DFT results

DFT-r2SCAN gives Li₆BeZrF₁₂ (I4₁/amd) a slope of Eg versus pressure of 8.1 meV/GPa, a theoretical ∂Eg/∂(ln V) of -0.52 eV, a theoretical derivative of the smallest direct gap with respect to ln V of -0.53 eV and a B of 64.1 GPa.

SG4 predicts that Au₃CuSn₃ (R-3) has a heat of formation of -0.10 eV per atom.

vdW-DF-cx gives tetragonal TlS (I4/mcm) a cell volume per atom of 25.4 Å³ per atom. In the lab, it shows a volume of 25.76 Å³/atom (diffraction).

HSE06+D3(BJ) predicts that GaSbSe₂Te (P3m1) has a N(E) within ~0.4 eV of EF of 0.082 states/eV per atom.

TPSSh predicts that LiHfNO (Pmmn) (in the unit cell of LiTiNO) has a theoretical smallest valence-to-conduction band gap at the same k-point of 1.870 eV.

r²SCAN shifted to the HSE06 gap + spin-orbit coupling predicts that Ca₆Bi₃P (C2/m) has a theoretical excess of the optical onset over the energy gap of 0.16 eV, an energy at which direct absorption first reaches 10 per micrometre of 1.62 eV, a direct contribution to the absorption coefficient at 589 nm of 28 per μm and an ideal solar cell efficiency η (thickness L = 0.5 μm, direct absorption) of 25.6 %.

phonons at Γ and the response to a field (r²SCAN) gives Zn₂GaO₂N (Cmc2₁) an εs (AMSET input) of 9.7 and an effective phonon energy for polar optical scattering of 71 meV.

DFT-r2SCAN predicts that CuCo₄FeSe₈ (F-43m) has a copper 3d occupation number per atom of 9.7, a VBM-referenced center of mass of the occupied Cu 3d partial DOS of -2.39 eV, a cobalt 3d occupation number per atom of 7.7, a VBM-referenced center of mass of the occupied Co 3d partial DOS of -1.66 eV, an iron 3d occupation number per atom of 6.4 and a VBM-referenced center of mass of the occupied Fe 3d partial DOS of -3.59 eV.